CClN (space group #59), 1.5 GPa | rVV10 | cell volume per atom: 17.2 Å³ per atom; vs lab value: CClN (Pmmn) at ambient pressure: volume = 21.63 Å³/atom (diffraction)
Zr2B2C (space group #194) | DFT (PBEsol) | cell volume per atom: 11.2 Å³ per atom
PdSe6Cl2 (space group #14) | r2SCAN+rVV10 | cell volume per atom: 25.9 Å³ per atom
scandium palladium phosphide (ScPdP) (space group #189) | r2SCAN+rVV10 | cell volume per atom: 15.7 Å³ per atom
Zr-Cu-Zn compound Zr5CuZn4 (space group #123) | DFT (r2SCAN) | cell volume per atom: 18.1 Å³ per atom
Zr-Cu-In compound Zr2Cu2In (space group #65) | DFT (r2SCAN) | cell volume per atom: 18.1 Å³ per atom
Co14IrPt (space group P4/mmm) | DFT (r2SCAN) | cell volume per atom: 11.5 Å³ per atom
D03 AlFe3 | revPBE | cell volume per atom: 12.1 Å³ per atom
Ba-Y-In compound BaYIn (space group #129) | DFT (r2SCAN) | cell volume per atom: 38.8 Å³ per atom
gold rhodium fluoride (AuRhF6) (space group #12) | r2SCAN+rVV10 | cell volume per atom: 12.7 Å³ per atom
rubidium copper zinc fluoride (RbCuZnF6) (space group #74) | DFT (r2SCAN) | cell volume per atom: 14.6 Å³ per atom
V-Au compound VAu5 (space group #123) | DFT (r2SCAN) (remark: not the ground state; doubtful) | cell volume per atom: 16.8 Å³ per atom
gadolinium chromium bromide (GdCrBr6) (space group #5) | r2SCAN+U+rVV10 | cell volume per atom: 30.7 Å³ per atom
barium palladium platinum phosphide (Ba8PdPtP2) (space group #12) | hybrid DFT (HSE06) | cell volume per atom: 49.2 Å³ per atom
magnesium chromium sulfide (Mg10Cr3S13) (space group #146) | DFT (r2SCAN) | cell volume per atom: 17.2 Å³ per atom
E-phase NiTiSi | DFT (PBEsol) | cell volume per atom: 12.8 Å³ per atom; vs lab value: volume = 13.19 Å³/atom (diffraction)
BaVO6As (space group #14) | DFT (r2SCAN) | cell volume per atom: 14.5 Å³ per atom
Ba3CoTa2O9 (space group P-3m1) | r2SCAN+U | cell volume per atom: 13.7 Å³ per atom
Sc-Al-Ga compound Sc4AlGa3 (space group #8), 20 GPa | DFT (PBEsol) | cell volume per atom: 16.0 Å³ per atom
La2MnIr3As4 (space group P-4m2) | DFT (PBEsol) | cell volume per atom: 18.4 Å³ per atom
HfRhPdAg (space group Pmmm) | SOGGA | cell volume per atom: 15.5 Å³ per atom
barium zirconium oxide (Ba4Zr3O10) (space group #139), 8 GPa | SevenNet-l3i5+D3(BJ) (machine-learned potential) | cell volume per atom: 15.2 Å³ per atom
Ta6MoW4Ir (space group Imm2) | DFT (r2SCAN) | cell volume per atom: 16.6 Å³ per atom
thallium lanthanum zinc selenide (TlLaZnSe3) (space group #63) | r2SCAN+rVV10 | cell volume per atom: 28.7 Å³ per atom
Cr3Co (space group Cmcm) | PET-OMat-S (machine-learned potential) | cell volume per atom: 11.4 Å³ per atom
Rh3TeBr7 (space group #156) | r2SCAN+rVV10 | cell volume per atom: 25.8 Å³ per atom
Be4B (space group P4/nmm) | DFT (r2SCAN) | cell volume per atom: 7.8 Å³ per atom; vs lab value: volume = 8.00 Å³/atom (diffraction)
Fe-Pt-Cu compound FePtCu (space group #11) | DFT (r2SCAN) | cell volume per atom: 13.2 Å³ per atom
iron arsenide (FeAs) (space group #194) | DFT (r2SCAN) | cell volume per atom: 15.1 Å³ per atom; vs lab value: FeAs (Pnma): volume = 13.81 Å³/atom (diffraction)
zirconium titanium niobium germanide (Zr4TiNb3Ge4) (space group #121) | vdW-DF2 | cell volume per atom: 19.8 Å³ per atom
C2H10N2Se5 (space group #18) | r2SCAN+D3(BJ) | cell volume per atom: 14.7 Å³ per atom
Nb-Pt-Co compound NbPt2Co (space group #123) | SevenNet-0 (machine-learned potential) | cell volume per atom: 15.0 Å³ per atom